Computed values

DFT (r2SCAN) gives TiIrO4 (Cmmm) a states at the Fermi level per eV per atom of its element (Ti 3d) of 0.17, a states at the Fermi level per eV per atom of its element (Ir 5d) of 1.19 and a states at the Fermi level per eV per atom of its element (O 2p) of 0.22.
r2SCAN+rVV10 with HSE06 band edges predicts that an arsenic antisite on the phosphorus site in CdSnAsP (I212121) (in the growth limit that most favours this defect) has a formation energy with Fermi level in mid gap of -0.02 eV.
When Tl4CdI6 (P4/mnc) is measured, the volume is 37.19 Å³/atom (293 K, diffraction). DFT (r2SCAN) predicts that Tl4CdI6 (P4/mnc) has a volume of 38.6 Å³ per atom.
DFT (r2SCAN) predicts that Pd13Hg3 (Amm2) has a density of 13.01 g/cm³, an energy above competing phases of 26 meV/atom, a cohesive energy of 3.52 eV/atom and a states at Fermi level of 1.07 per eV per atom.